Simulation summary

Crystal  Symmetry  Theory  Result  lab value
PaOs3B  Pm-3m  DFT-r2SCAN  density 18.12 g/cm^3; cohesive energy 7.79 eV per atom; D(EF) 0.24 per eV per atom  -
CaY2Ga6  P6/mmm  r²SCAN, from the optical spectrum  ωp,intra 3.84 eV  -
InAlSiS4  I222  r²SCAN with independent particles and HSE06's gap  high-frequency dielectric constant ε∞ in the independent-particle approximation 5.05; Abbe number 14.4; polarization-dependent absorption edge shift 0.19 eV; α(589 nm) 0.00 per μm  -
HgAs2O6  P-31m  DFT-HSE06  atomic volume 11.4 Å3/atom  volume = 11.28 Å³/atom (293 K, diffraction)